DFT results

According to r²SCAN+rVV10, P4/mmm BaNb7O9(001) on Pnma BiCuS2(001) (remark: this method failed a lab check: work of separation) has a W_sep of 0.789 J/m2.

According to r²SCAN+SOC, electrons in Cu2CdSnTe2Se2 in Fmm2 (remark: The undoped crystal's own electrons and holes change the coefficient by 10 μV/K or more up to 10¹⁹ per cm³ at 300 K, up to 10¹⁹ at 600 K and up to 10²⁰ at 900 K, and the second set's often at heavier doping and lower temperature too. Those values hang on the overlap, and on giving electrons and holes the same relaxation time. r2SCAN can close a real gap. HSE06 gives these bands a gap of 0.39 eV) has a max. power factor/τ (T = 300 K) of 2.2 ×10¹⁰ W/(m K² s), a max. power factor/τ (T = 600 K) of 6.8 ×10¹⁰ W/(m K² s) and a max. power factor/τ (T = 900 K) of 14 ×10¹⁰ W/(m K² s).

According to HSE06 hybrid DFT, rhombohedral PaLa3K3S8 in R-3m, No. 166 has a calculated band-gap energy of 1.80 eV.

According to HSE06 hybrid DFT, CsScTe2 in C2/c has a volume per atom of 47.2 Å³ per atom.

According to r²SCAN with HSE06 band edges, Nd incorporated on the Ca sublattice (Nd_Ca) in monoclinic calcium metavanadate in C2/m, No. 12 (remark: further charges may be stable) has a free-to-bound emission linewidth at room temperature (hole capture in charge state 0) of 0.45 eV.

At the r2SCAN meta-GGA level, orthorhombic Al2InAs3 in Imm2, No. 44 (-1.2% (001) biaxial strain) shows a lowest Γ-point phonon frequency excluding acoustic modes (imaginary reported as negative) of 69.87 cm-1, a directionally averaged lattice thermal conductivity κ_L at room temperature of 26.35 W m⁻¹ K⁻¹ and an orientation-averaged phonon thermal conductivity at room temperature for isotopically pure material of 26.41 W m⁻¹ K⁻¹.

According to DFT-LDA, Cr16Si2Al9 in Imm2 (middle pair) has a density of electronic states g(E) within roughly 0.4 eV on either side of the Fermi level of 0.786 states/eV per atom.

At the HSE06+D3 level, an isolated sheet of monoclinic Cd2MgCl6 in C2/m, No. 12 (number of layers: 3) shows an energy of cleavage of 0.16 J/m2.

At the r2SCAN meta-GGA level, hexagonal Ni2MgGe in P63/mmc, No. 194 shows an ε_2 at 0.5 eV excluding the intraband (Drude) term of 40, an ε_2 at 0.75 eV excluding the intraband (Drude) term of 20, an ε_2 at 1 eV excluding the intraband (Drude) term of 11, an ε_2 at 1.25 eV excluding the intraband (Drude) term of 13, an ε_2 at 1.5 eV excluding the intraband (Drude) term of 14 and an ε_2 at 2 eV excluding the intraband (Drude) term of 15.

At the r²SCAN+rVV10 with HSE06 band edges level, tetragonal InGaP2(100) [zincblende (110)] on top of tetragonal K2HgO2(001) shows a valence-band offset (InGaP2 minus K2HgO2) of -0.673 eV and a conduction-band offset (InGaP2 minus K2HgO2) of -2.18 eV.

At the r²SCAN with HSE06 band edges level, an In self-interstitial (In_i) in calcite-type indium(III) borate (remark: further charges may be stable) shows a zero-phonon line for hole capture in charge state +2 of 3.08 eV, a structural relaxation energy after a defect of charge +2 captures a hole of 1.29 eV, a mean phonon energy E_ph for capture of a hole by the +2 charge state of 59 meV, a lower limit on the Huang–Rhys factor for hole capture by a center of charge +2 of 21.8, a classical energy barrier for hole capture by multiphonon emission at charge +2 of 0.62 eV and an emission maximum assuming radiative hole capture by a center of charge +2 of 1.79 eV.

At the r²SCAN+rVV10 level, a (103)-oriented chalcopyrite SnCdSb2 surface shows a surface formation energy of 0.62 J/m2.

According to r²SCAN+rVV10, orthorhombic TlNa2Cl5 in Cmcm, No. 63 has an energy above the convex hull of 42 meV/atom, a cohesive energy (E_coh) of 2.90 eV per atom, a ρ of 3.10 g/cm³ and a heat of formation with spin-orbit effects included of -1.490 eV per atom.

At the r2SCAN meta-GGA level, α-gallium mononitride (shear strain of +1.5% between the [0001] and [1-100] directions) shows a mean NN distance of 1.947 Å, a shortest center-to-vertex distance in the Ga coordination polyhedron of 1.946 Å and a longest Ga–neighbour distance in the first coordination sphere of 1.956 Å.

According to r2SCAN meta-GGA, monoclinic MoKO3F in P21/m, No. 11 has an energy above the convex hull of 6 meV/atom, a cohesive energy (E_coh) of 5.07 eV per atom and a ρ of 3.52 g/cm³.

At the r²SCAN+rVV10 level, monoclinic Tl12PoS5 in C2/m, No. 12 shows a calculated band-gap energy of 0.00 eV.

According to r2SCAN meta-GGA, Mg2Ni2Al3 in C2/m has an avg. Bader vol. (Mg) of 6.3 Å^3, an avg. Bader vol. (Ni) of 29.0 Å^3 and an avg. Bader vol. (Al) of 12.4 Å^3.

According to r²SCAN+SOC, electrons in Li2SiF6 in P321 has a max. power factor/τ (T = 300 K) of 3.4 ×10¹⁰ W/(m K² s), a max. power factor/τ (T = 600 K) of 9.8 ×10¹⁰ W/(m K² s) and a max. power factor/τ (T = 900 K) of 19 ×10¹⁰ W/(m K² s).

At the r2SCAN meta-GGA level, iridarsenite (iridium diarsenide) in P21/c, No. 14 (absolute temperature 300 K) shows a lattice thermal conductivity along the a axis of 28 W m⁻¹ K⁻¹, a lattice thermal conductivity κ_l in the b direction of 31 W m⁻¹ K⁻¹ and a lattice thermal conductivity κ_l in the c direction of 31 W m⁻¹ K⁻¹.

At the r2SCAN meta-GGA level, orthorhombic IrCo3 in Pmmm, No. 47 shows a magnetic moment per atom of 1.70 Bohr magnetons per atom.

According to r2SCAN meta-GGA, AlTiN2 in R-3m has a ΔE_f of -1.57 eV per atom.

According to r²SCAN+rVV10, Os-189 Moessbauer spectrometry of monoclinic Os2NiLa6Br3 in C2/m, No. 12 has an isomer shift δ at the Os site referred to the iridium-189 source of -3.32 mm/s.

At the r2SCAN meta-GGA level, tetragonal CuFeN6OC5 in I4mm, No. 107 shows an average Cu Bader charge of 1.31 e, an average Fe Bader charge of 1.22 e, an average C Bader charge of 0.90 e, an average O Bader charge of -0.33 e and an average N Bader charge of -1.12 e.

At the r²SCAN+rVV10 shifted to the HSE06 gap level, Tl3TbAc2Te6 in C2/m (remark: 4f levels left out) shows a calculated offset of the absorption onset above the band gap of 0.96 eV, a photon energy at which the direct absorption coefficient reaches 10 μm⁻¹ of 2.91 eV, a direct absorption coefficient at 589 nm of 0.051 per μm and a η_max of an ideal 0.5 μm thick solar cell (direct transitions only) of 8.1 %.

According to mBJ, triclinic MnCuO2 in P-1, No. 2 (-1% [100] uniaxial strain) has a maximum spin magnetic moment on a single atom of 3.553 Bohr magnetons. Measurements on unstrained MnCuO2 (triclinic, magnetically ordered, P-1) find an ordered moment of 3.05 μB (powder, for Mn, earlier neutron diffraction).

At the HSE06, on the structure from r²SCAN+U, of the electrons alone, at long wavelengths level, Mg3NiO4 in Pm-3m shows a birefringence Δn of 0.000 and a refractive index n of 1.882.

According to r2SCAN meta-GGA, tetragonal Pt4PdSc5 in P4/mmm, No. 123 has a T_lum (film thickness 10 nm) of 55 %, a width of the hyperbolic frequency range of 0.00 eV and a mean imaginary part of the interband dielectric function from 800 to 2500 nm of 8.8.

At the r²SCAN+rVV10 level, monoclinic C12H26O2 in P21/c, No. 14 shows an electric field gradient V_zz at O of -16.7 ×10²¹ V/m², a (V_xx − V_yy)/V_zz at the O site of 0.84, an abs(C_Q) for O of 10.3 MHz and a maximum oxygen nuclear quadrupole resonance (NQR) frequency of 2.81 MHz.

According to HSE06 hybrid DFT, hexagonal PdNiLa2As2 in P-6m2, No. 187 has a calculated band-gap energy of 0.00 eV.

According to r2SCAN meta-GGA, cubic RhTa3 in Pm-3n, No. 223 has an unscreened plasma frequency of 3.80 eV, a v_F,rms of 5.01 ×10⁵ m/s and a resistivity–mean free path product (ρλ) of 17.6 ×10⁻¹⁶ Ω m².

According to r²SCAN+SOC, orthorhombic ZrMnAgS4 in Imma, No. 74 has a MAE density of 0.36 MJ/m³ and a magneto-crystalline anisotropy energy E_MCA of 0.33 meV per magnetic atom.

At the r2SCAN meta-GGA level, cubic AlFe2Mn in Fm-3m, No. 225 (remark: not the ground state) shows a unit-cell parameter a of 5.841 Å. Measurements on it find a = 5.847 Å (X-ray diffraction).